First-principles data

crystal  space group  case  method  remark  result  experimental value
Ni₃Cu  Pnma, orthorhombic  -  r²SCAN  -  V_zz(Cu) 0.34 ×10²¹ V/m²; EFG asymmetry (Cu) 0.01; Cu quadrupolar coupling constant C_Q (absolute value) 1.83 MHz; position of the highest-frequency peak in the copper NQR spectrum 0.913 MHz  -
TlCrSn₂Cl₈  P1̄, triclinic  -  r2SCAN+U+rVV10  -  effective mass of electrons 3.20 m₀  -
Pd₂In₂Al  P3̄m1, trigonal  -  r²SCAN  -  Re(ε) at 633 nm 0.62; imaginary part of the dielectric constant at a wavelength of 633 nm 18  -
(110)-oriented ordered Ta₀.₅Nb₀.₅W surface  Fm3̄m, cubic  9.1 Å thin film  MS1  doubtful: it includes the strain energy of another functional's geometry  surface energy σ 2.99 J m-2  -
BaPbMnSe₃  Cmcm, orthorhombic  -  r2SCAN+rVV10  -  V_zz(Mn) -2.29 ×10²¹ V/m²; EFG asymmetry (Mn) 0.86; Mn quadrupolar coupling constant C_Q (absolute value) 18.3 MHz; position of the highest-frequency peak in the manganese NQR spectrum 4.95 MHz  -
Cs3BiO3  P213  (100) surface, ending in Cs2O over O  r2SCAN+rVV10  -  O surface-atom displacement along the outward normal, referenced to the slab center -0.14 Å; Cs surface-atom displacement along the outward normal, referenced to the slab center 0.03 Å  -
Lu₂Cu₂In  P4/mbm, tetragonal  -  r²SCAN  -  Re(ε) at 633 nm -3.6; imaginary part of the dielectric constant at a wavelength of 633 nm 16  -
Cd₂Ru(CN)₆  P3̄1m, trigonal  -  HSE  -  calculated band gap E_g 4.04 eV  -
BaSrAu  Pbca, orthorhombic  -  r²SCAN  -  average volume per atom 40.6 A^3/atom  -
m-HfO₂  -  complex formed by Ca substituting for Hf and Sc substituting for Hf (CaHf–ScHf)  r²SCAN  -  pairing energy (energy cost of separating the pair) for (Ca_Hf–Sc_Hf)[3−] formed from Ca_Hf[2−] + Sc_Hf[−] -0.34 eV  -
Na₄OIBr  I4mm, tetragonal  -  r²SCAN  -  energy above the ground-state hull 7 meV/atom; cohesive energy 2.93 eV/atom; volumetric mass density 3.25 g/cm^3; formation energy per atom including spin-orbit coupling -1.531 eV/atom  -
BiGaTe2  R3m  -  r²SCAN  -  calculated band gap E_g 0.80 eV  -
Sr2Ag2ZrS5  C2/m  holes  HSE06 + spin-orbit coupling  -  Seebeck coefficient α for a doping density of 1e+18/cm³ at 600 K 544 uV/K; Seebeck coefficient α for a doping density of 1e+19/cm³ at 600 K 347 uV/K; Seebeck coefficient α for a doping density of 1e+20/cm³ at 600 K 167 uV/K; Seebeck coefficient α for a doping density of 1e+21/cm³ at 600 K 60 uV/K  -
Ba₆AuP  P3̄1c, trigonal  -  r²SCAN  -  total spin mag. moment incl. SO coupling 0.20 μB per formula unit  -
Sr₂Cu₂HfSe₅  C2/m, monoclinic  -  PET-OMat-S (machine-learned potential)  -  isotropic shear modulus μ (Hill approximation) 23.99 GPa; VRH Young's modulus 61.38 GPa; ν_VRH 0.279; longitudinal wave velocity of the polycrystalline aggregate 3.569 km/s; transverse elastic wave velocity in the polycrystal 1.975 km/s; Debye temperature from elastic constants 228.2 K  -
vertical GaSe/GeSe heterostructure of monolayers  -  -  r2SCAN+rVV10  -  areal binding energy 16.21 meV Å⁻²; van der Waals gap 3.40 Å; interfacial dipole -0.083 eV  -
Cu₃Nb₂O₈  P1̄, triclinic  -  r²SCAN  not the ground state  lowest Γ-point phonon frequency excluding acoustic modes (imaginary reported as negative) 107.5 cm^-1  -
TaBiO₅  C2/c, monoclinic  -  r²SCAN  -  average ε_∞ 3.939; direction-averaged n(0) 1.985  -
C₄H₄GaI₃N₂  P1̄, triclinic  biaxial ε_∥ = -1.6%, (001) plane  rVV10  -  average volume per atom 18.8 A^3/atom  unstrained C4H4GaI3N2 (P-1): volume 19.56 Å³/atom (123 K, diffraction)
CuScAs₂O₇  C2, monoclinic  -  r2SCAN + spin-orbit coupling  The undoped crystal's own electrons and holes change the coefficient by 10 μV/K or more up to 10¹⁹ per cm³ at 600 K and up to 10²⁰ at 900 K, and the second set's often at heavier doping and lower temperature too. Those values, of which some even have their sign reversed, hang on the gap, and on giving electrons and holes the same relaxation time. r2SCAN usually makes a gap too narrow. HSE06 gives these bands a gap of 2.11 eV; The holes are so heavy that they may hop rather than move in bands, which the calculation assumes  thermopower S (undoped, best-conducting direction, 600 K) -385 uV/K; thermopower S (undoped, best-conducting direction, 900 K) -286 uV/K; zero-doping Seebeck coefficient at 600 K in the second most conductive principal direction -477 uV/K; zero-doping Seebeck coefficient at 900 K in the second most conductive principal direction -334 uV/K; undoped Seebeck coefficient along the third-best conducting direction at 600 K -394 uV/K; undoped Seebeck coefficient along the third-best conducting direction at 900 K -287 uV/K  -
K2HfTeO6  R3  no spin  r²SCAN  -  formation energy from the elements -2.23 eV/atom  -
Ba2YCr3O8  P4/mmm  -  r2SCAN+U  -  formation energy from the elements -2.80 eV/atom  -
Sc₅HfLi₄  P4/mmm, tetragonal  lattice fixed to that of Sc₅HfCu₄  AM05  -  N(E) within ~0.2 eV of E_F 1.334 states/eV per atom  -
Sr₂AgIn  Fm3̄m, cubic  -  r²SCAN  -  g(E_F) 0.75 per eV per atom  -